{"compound": "tetragonal PCl5", "space_group": "I4/m", "method": "r²SCAN+D4", "mean atomic volume [Å^3/atom]": 25.1}
{"compound": "cubic HgTe", "space_group": "F-43m", "system": "at 2 GPa", "experiment": "HgTe (F-43m) at ambient pressure: volume 33.70 Å³/atom (diffraction)", "method": "r2SCAN meta-GGA", "mean atomic volume [Å^3/atom]": 34.0}